Calculations on monoclinic Cs2S2O8 (space group P21/c, no. 14) with r2SCAN meta-GGA yield a cell volume per atom of 18.4 Å³/atom. Measurements on it find a volume of 18.15 Å³/atom (diffraction).
Calculations on tetragonal Ca2Pt3AgZn4 (space group P-4m2, no. 115) with r2SCAN meta-GGA yield a cell volume per atom of 18.7 Å³/atom.
Calculations on rhombohedral RbScTe2 (space group R3m, no. 160) with DFT-LDA yield a cell volume per atom of 31.9 Å³/atom.
Calculations on monoclinic NaTlIn2Br4 (space group P2/m, no. 10) with r2SCAN+rVV10 yield a cell volume per atom of 33.2 Å³/atom.
With r2SCAN meta-GGA, we obtain for tetragonal Ta5Ni13Pd2 (space group I4/mmm, no. 139) a cell volume per atom of 12.5 Å³/atom.
With r2SCAN meta-GGA, we obtain for Nb2CrFe (space group P4/mmm) a cell volume per atom of 14.7 Å³/atom.
Calculations on Cu2Al2S3Te (space group C2) (+0.75% biaxial strain in the (100) plane) with r2SCAN meta-GGA yield a cell volume per atom of 20.5 Å³/atom.
With r2SCAN meta-GGA, we obtain for cubic RhCu7 (space group Fm-3m, no. 225) a cell volume per atom of 11.8 Å³/atom.